DFT results

[r²SCAN] tetragonal SrMnNiP₂ (I4̄m2): energy of formation = -0.90 eV/atom
[r²SCAN] tetragonal Sr₂Pd₃GeSb₄ (P4̄m2): states at the Fermi level per eV per atom of its element (Sr 4d) = 0.18, states at the Fermi level per eV per atom of its element (Pd 4d) = 0.26, states at the Fermi level per eV per atom of its element (Ge 4s) = 0.081, states at the Fermi level per eV per atom of its element (Ge 4p) = 0.22, states at the Fermi level per eV per atom of its element (Sb 5s) = 0.039, states at the Fermi level per eV per atom of its element (Sb 5p) = 0.39
[perturbation theory (r2SCAN)] orthorhombic NaSn₃P₃ (Pmc2₁), temperature: 300, bands: hse06, carriers: holes, doping: 19: electronic permittivity, as AMSET was given it = 9.2
[r2SCAN+rVV10] monoclinic SnGe₂As₃ (C2/m), evaluated at temperature T = 300 K: lattice thermal conductivity (a) = 4.1 W/(m K), lattice thermal conductivity (b) = 21 W/(m K), lattice thermal conductivity (c) = 5.6 W/(m K)
[r²SCAN] orthorhombic Th₂PuP₃ (Immm): resistivity times mean free path along worst axis = 42.4 ×10⁻¹⁶ Ω m²
[r2SCAN+rVV10] melt-quenched amorphous Ge₂₈Se₃₉S₃₃ (remark: a learned potential made the glass): harmonic heat capacity (100 K) = 0.237 J/(g K), harmonic heat capacity (150 K) = 0.298 J/(g K), harmonic heat capacity (200 K) = 0.334 J/(g K), harmonic heat capacity (250 K) = 0.355 J/(g K), harmonic heat capacity (300 K) = 0.369 J/(g K), harmonic heat capacity (400 K) = 0.383 J/(g K)
[SCAN0] rhombohedral Mg₂Cd₅S₇ (R3m): calculated smallest direct gap = 3.408 eV
[HSE06] orthorhombic Cu₂Se₃ (Cmcm): calculated band gap = 0.00 eV
[r2SCAN+rVV10] orthorhombic GeSe (100) on top of rhombohedral B (101̄1): shortest distance across = 2.05 Å, interface dipole = -1.26 eV
[HSE06] RbAg2NbCl8 (P-1): calculated least direct gap = 1.04 eV, calculated band gap with spin-orbit coupling = 1.03 eV
[r²SCAN] orthorhombic Ca₂SrCuO₄ (Cmmm): density = 4.260 g/cm³, mean distance to the nearest neighbour = 2.156 Å, lattice constant a = 6.280 Å, lattice constant b = 8.136 Å, lattice constant c = 4.506 Å, mean distance from the Sr site to its 4 nearest neighbours = 2.269 Å
[mTASK] cubic La₂SbSe (Fd3̄m): calculated band gap = 0.00 eV
[BLYP] monoclinic Sc₃Au₂Al₄ (C2/m): density of states within about 0.4 eV of the Fermi level = 0.599 states/eV per atom
[PBEsol+DMFT at 600 K with a fixed double counting] tetragonal YMnCoSi₂ (P4/nmm), double counting: fixed, bands: pbesol, kelvin: 600: magnetic ions' share of the states at the poorer edge of the gap by DMFT, taken as 0 if there is no gap or a wide band sets it = 0.00 %
[r²SCAN] Pd2Ag3 (R-3m): density of states within about 0.2 eV of the Fermi level = 0.409 states/eV per atom
[r²SCAN] orthorhombic SiO₂ (C222) (remark: signs depend on the cell's orientation): piezoelectric stress coefficient (e14) = 0.00 C/m², piezoelectric stress coefficient (e25) = -0.02 C/m², piezoelectric stress coefficient (e36) = 0.00 C/m²
[r²SCAN] monoclinic Li₃RuO₄ (P2/c): volume = 8.9 Å³/atom; vs expt.: volume 8.96 Å³/atom (293 K, diffraction)
[BLYP] cubic YAlF₆ (Fm3̄m), under biaxial strain of -1.5% in the (001) plane: energy relative to the unstrained cell = 5.766 meV/atom, mean in-plane stress, positive in tension = -3.901 GPa
[r2SCAN+U] triclinic Fr₃CoF₆ (P1̄): nearest neighbours (Co–F) = 1.90 Å, nearest neighbours (Fr–F) = 2.92 Å
[r2SCAN+rVV10] trigonal KAgTeI₆ (P312): field gradient Vzz (Te) = 0.63 ×10²¹ V/m², field gradient's asymmetry (Te) = 0.00, field gradient Vzz (I) = 59.3 ×10²¹ V/m², field gradient's asymmetry (I) = 0.34, quadrupole coupling size (I) = 987 MHz, highest NQR line (I) = 290 MHz
[r²SCAN] Pa2Os2In (P4/mbm): energy of formation = -0.40 eV/atom
[strained cells' stresses (r2SCAN+rVV10)] trigonal HfH₂S (P3̄m1), temperature: 600, bands: hse06, carriers: electrons, doping: 19: longitudinal modulus, as AMSET was given it = 103 GPa
[r2SCAN+rVV10] Sr3RhP2 (Pnma): states at the Fermi level = 0.37 per eV per atom
[HSE06] Rb2AgCl3 (Pnma): calculated band gap = 4.51 eV